First-principles data

| compound | space group | system | method | remark | εs | expt. |
|---|---|---|---|---|---|---|
| rhombohedral ordered Mg0.25Cd0.5Zn0.25Se | R3m | - | DFT (r2SCAN) | - | 9.2 | - |
| orthorhombic ZnGaCrO4 | Imma | - | r2SCAN+U and HSE06 | - | 9.8 | - |
| γ-copper iodide | - | - | DFT-LDA | - | 7.7 | static permittivity 6.5 |
| BaSn(AsO4)2 | P-3 | - | DFT (r2SCAN) | - | 11.5 | - |
| monoclinic Ba2Y2O5 | C2/m | -4.5% uniaxial strain along [100] | DFT (PBEsol) | - | 17.0 | - |
| rhombohedral ordered Cd0.25Zn0.75S0.25Te0.75 | R3m | - | DFT (PBEsol) | doubtful | 11.8 | - |
| orthorhombic digallium triselenide | Imm2 | - | r2SCAN and r2SCAN+rVV10 | - | 10.3 | - |
| tetragonal lanthanum niobate | I41/a | - | DFT (PBEsol) | - | 18.2 | LaNbO4 (C2/c): static permittivity 19.3 (ceramic, microwave frequency) |
| MgFeCrO4 | Imma | - | r2SCAN+U and HSE06 | - | 11.3 | - |
| lithium gallosilicate bromide sodalite (Li4Ga3Si3O12Br) | - | - | DFT (r2SCAN) | - | 5.4 | - |
| orthorhombic Rb2Zn3S4 | Ibam | - | DFT (r2SCAN) | - | 9.1 | - |
| orthorhombic lithium zinc germanate | Pmn21 | - | r2SCANh | - | 6.4 | - |
| tetragonal potassium silicide | I41/acd | - | DFT (r2SCAN) | - | 10.4 | - |
| orthorhombic Ba2SnSb2 | Cmc21 | - | r2SCAN and r2SCAN+rVV10 | - | 20.0 | - |
| rhombohedral yttrium scandate | R-3 | - | DFT (r2SCAN) | - | 17.2 | YScO3 (amorphous): static permittivity 17 (film) |
| YCu3(OH)6Cl3 | P-3m1 | - | r2SCAN and HSE06 | - | 13.6 | - |
| orthorhombic SrGa2Se2Te2 | Cccm | on the lattice of BaGa2Se2Te2 | DFT (PBEsol) | doubtful | 13.7 | - |
| orthorhombic ordered Ba0.75Sr0.25S | Cmmm | - | r2SCAN and r2SCAN+rVV10 | - | 12.3 | - |
| monoclinic Ca2CoWO6 | P21/c | - | r2SCAN+U and HSE06 | - | 19.7 | - |
| orthorhombic LiBr·H2O | Cmcm | - | DFT (r2SCAN) | - | 9.0 | - |
| monoclinic LaYO2(O2) | Cm | - | r2SCAN0 | - | 13.2 | - |
| BaSr3Cl4I4 | I4mm | on the lattice of BaSr3Cl4Br4 | DFT (PBEsol) | - | 7.4 | - |
| rhombohedral MgNiAl4O8 | R3m | - | r2SCAN+U and HSE06 | - | 8.4 | - |
| rhombohedral Ca2Mg2(CN2)N2 | R-3m | - | hybrid DFT (HSE06) | - | 11.1 | - |
| SrCaO2 | P-4m2 | - | AM05 | - | 7.3 | - |
| trigonal HfP2O6F2 | P-3m1 | - | r2SCAN and r2SCAN+rVV10 | - | 6.7 | - |
| monoclinic MgLa2TiO6 | C2/m | -1.2% uniaxial strain along [001] | DFT (r2SCAN) | - | 34.7 | unstrained La(Mg0.5Ti0.5)O3 (alloy, P21/c): static permittivity 29 (ceramic, at microwave frequency) |
| tetragonal La2Ag2O2TeSe | P4mm | - | DFT (r2SCAN) | - | 20.8 | - |
| rhombohedral AgScSeS | R3m | - | DFT (r2SCAN) | - | 16.6 | - |
| monoclinic lithium hexahydroxostannate | P21/c | - | DFT (r2SCAN) | - | 5.6 | - |
| garnet-type Mn3Cr2Ge3O12 | - | - | r2SCAN+U and HSE06 | - | 13.6 | - |
| CsCl | P63/mmc | - | DFT (PBEsol) | - | 6.1 | CsCl (Pm-3m): static permittivity 7.2 |